First-principles data

Q: What does HSE06 give for intermetallic TiVCoAl (F-43m)?
A: The calculated minimum vertical gap between the valence and conduction bands is 1.05 eV.

Q: What does GW (G0W0@r2SCAN) give for zinc titanium nitride (ZnTiN2) (I-42d)?
A: The calculated minimum vertical gap between the valence and conduction bands is 3.74 eV, the Z(VBM) is 0.75, the CBM quasiparticle weight Z is 0.77, the calculated SOC-corrected band gap is 2.89 eV and the calculated E_g^dir (with SOC) is 3.73 eV.

Task: estimate the r2SCAN+rVV10 result for CsGePuS4 (P-1).
Answer: calculated minimum vertical gap between the valence and conduction bands 0.85 eV and calculated SOC-corrected band gap 0.65 eV

Q: What does HSE06 give for mullite-type GdMn2O5?
A: The calculated minimum vertical gap between the valence and conduction bands is 3.09 eV and the calculated SOC-corrected band gap is 3.04 eV.

Q: What does r2SCAN give for TiSiO4 (F-43m)?
A: The calculated minimum vertical gap between the valence and conduction bands is 4.79 eV.

Task: estimate the r2SCAN result for calcium aluminum oxide (CaAl2O4) (P21).
Answer: calculated minimum vertical gap between the valence and conduction bands 5.09 eV

Q: What does HSE06 give for krausite (KFe(SO4)2·H2O)?
A: The calculated minimum vertical gap between the valence and conduction bands is 3.65 eV.

Experiment gives CaMoO4 (I41/a) a band gap of 3.87 eV (powder, optical band gap).
Task: estimate the HSE06 result for scheelite-type CaMoO4 (I41/a).
Answer: calculated minimum vertical gap between the valence and conduction bands 4.88 eV

When TaBO4 (I41/amd) is measured, the density is 7.86 g/cm³ (behierite).
Q: What does r2SCANh give for TaBO4 (I41/amd)?
A: The calculated minimum vertical gap between the valence and conduction bands is 5.02 eV, the mass per unit volume is 8.06 g/cm³ and the formation energy ΔE_cp relative to the most competing phases is -75 meV/atom.

Q: What does HSE06 give for Ba6Cl2O12PtRu2 (P-3m1)?
A: The calculated minimum vertical gap between the valence and conduction bands is 2.64 eV.

Q: What does HSE06 give for C12H9O3PSe (R3c)?
A: The calculated minimum vertical gap between the valence and conduction bands is 4.19 eV and the calculated SOC-corrected band gap is 4.09 eV.

Q: What does HSE06 give for Na3Ag5Br8 (R-3m)?
A: The calculated minimum vertical gap between the valence and conduction bands is 2.52 eV and the calculated SOC-corrected band gap is 2.50 eV.

Q: What does HSE06 give for UOBr (R-3m)?
A: The calculated minimum vertical gap between the valence and conduction bands is 0.29 eV.

Q: What does HSE06 give for Ca2RuP4 (P21/c)?
A: The calculated minimum vertical gap between the valence and conduction bands is 1.09 eV and the calculated SOC-corrected band gap is 0.78 eV.

Task: estimate the HSE06 result for C14H10F2N2 (P21/c).
Answer: calculated minimum vertical gap between the valence and conduction bands 3.07 eV and calculated SOC-corrected band gap 3.07 eV

Q: What does HSE06 give for potassium sodium yttrium bromide (K2NaYBr6) (P21/c)?
A: The calculated minimum vertical gap between the valence and conduction bands is 5.77 eV, the calculated SOC-corrected band gap is 5.59 eV and the calculated E_g^dir (with SOC) is 5.60 eV.

Q: What does HSE06 give for thallium bismuth indium bromide (Tl2BiInBr6) (R3)?
A: The calculated minimum vertical gap between the valence and conduction bands is 2.67 eV, the calculated SOC-corrected band gap is 1.53 eV and the calculated E_g^dir (with SOC) is 1.56 eV.

Q: What does HSE06 give for NaCuIn2Se4 (I-4)?
A: The calculated minimum vertical gap between the valence and conduction bands is 1.35 eV and the calculated SOC-corrected band gap is 1.33 eV.

Q: What does HSE06 give for calcium aluminum oxide (CaAl12O19) (P63mc)?
A: The calculated minimum vertical gap between the valence and conduction bands is 6.39 eV.

Task: estimate the HSE06 result for KLa2SbTe2 (P-3m1).
Answer: calculated minimum vertical gap between the valence and conduction bands 1.67 eV and calculated SOC-corrected band gap 0.78 eV

Q: What does PBE0 give for vacancy-ordered double perovskite Br6Rb2Sn?
A: The calculated minimum vertical gap between the valence and conduction bands is 3.25 eV.

Q: What does HSE06 give for CrNi2O24P6Ti3 (R3)?
A: The calculated minimum vertical gap between the valence and conduction bands is 1.45 eV.

Q: What does HSE06 give for NaLiAc2O2Te2 (P4/nmm)?
A: The calculated minimum vertical gap between the valence and conduction bands is 3.15 eV and the calculated SOC-corrected band gap is 2.81 eV.

Experimentally, Cd0.8Zn0.2Te (alloy, F-43m) has an optical gap of 1.57 eV (300 K, transmission cut-on energy, optical transmission).
Q: What does HSE06 give for Cd4ZnTe5 (R3m)?
A: The calculated minimum vertical gap between the valence and conduction bands is 1.57 eV and the calculated SOC-corrected band gap is 1.27 eV.